Within MACE-MPA-0 (machine-learned potential), Al2 Ru3 Ti1 [P4/mmm, no. 123] is found to have an average volume per atom of 13.9 A^3/atom. Within GGA-PBEsol, ordered Mg0.5Zn0.5O [P-6m2, no. 187] (-3% biaxial strain parallel to (0001)) is found to have a hole effective mass (harmonic mean over directions) of 1.000 m_0, a VRH shear modulus G of 47.00 GPa, a VRH Young's modulus of 128.4 GPa, a second-order elastic constant C11 of 251.9 GPa and a second-order elastic constant C12 of 205.5 GPa. Within r²SCAN, S2 Se1 Y2 [Fddd, no. 70] is found to have a mass per unit volume of 3.93 g/cc, a decomposition energy (negative if stable) of 6 meV/atom and an E_coh of 5.67 eV per atom. Al8 Cu4 Y1 [I4/mmm, no. 139] was studied in GGA-PBE, where its mass per unit volume equals 4.65 g/cc, its decomposition energy (negative if stable) equals -5 meV/atom, its E_coh equals 3.83 eV per atom and its density of states at the Fermi level equals 0.28 per eV per atom. Within r²SCAN, KSn2BrF4 [P4/mmm] is found to have a net magnetization of 0.00 μ_B/atom. In experiments on O1 V1 (Fm-3m), the density is 5.758 g/cm³. Within r2SCAN+U+rVV10, O1 V1 [Cmcm, no. 63] is found to have a mass per unit volume of 5.61 g/cc. Mg3 Tm1 [P6_3/mmc, no. 194] was studied in the Hubbard-I limit (on PBEsol, with multiplets scaled to measurement), where its Hubbard-I f-ion valence equals 3 and its valence-band-to-f charge-transfer energy in the Hubbard-I approximation equals 1.2 eV. NaPF6 [P63] was studied in r2SCAN+rVV10, where its net magnetization equals 0.00 μ_B/atom. Cu1 Pt1 [P-6m2, no. 187] was studied in GGA-PBEsol, where its out-of-plane (c-axis) ρλ product equals 12.32 10⁻¹⁶ Ω m². Within r²SCAN, Ba1 Ge3 O9 Sn1 [P-6c2, no. 188] is found to have a mass per unit volume of 4.79 g/cc, a decomposition energy (negative if stable) of 7 meV/atom and an E_coh of 5.13 eV per atom. When AgBiSe2 (P-3m1) is measured, the band gap is 0.6 eV (at an unstated temperature). rhombohedral AgBiSe2 [R-3m] was studied in HSE, where its calculated band gap equals 0.72 eV. C2 Nb1 Si1(11-20) surface [P3m1, no. 156] (t_film = 8.0 Å) was studied in optB88-vdW, where its density of states within about 0.2 eV of the Fermi energy equals 0.336 states/eV per atom. Within r²SCAN, Bi2 Cl1 Na6 [P6_3/mcm, no. 193] (ISPIN = 1) is found to have a mass per unit volume of 3.81 g/cc, an E_coh of 2.01 eV per atom and a density of states at the Fermi level of 0.147 per eV per atom. When RbOH (orthorhombic) is measured, the density is 3.2 g/cm³ (298 K). RbOH [R3m] was studied in r2SCAN+rVV10, where its mass per unit volume equals 3.42 g/cc, its decomposition energy (negative if stable) equals 60 meV/atom and its E_coh equals 3.40 eV per atom. Within r²SCAN, Ba2 Ca1 F6 [P-62m, no. 189] is found to have an average volume per atom of 15.6 A^3/atom. Ca6 I10 Te1 [P-1, no. 2] was studied in r2SCAN+rVV10, where its mass per unit volume equals 4.01 g/cc and its E_coh equals 3.59 eV per atom.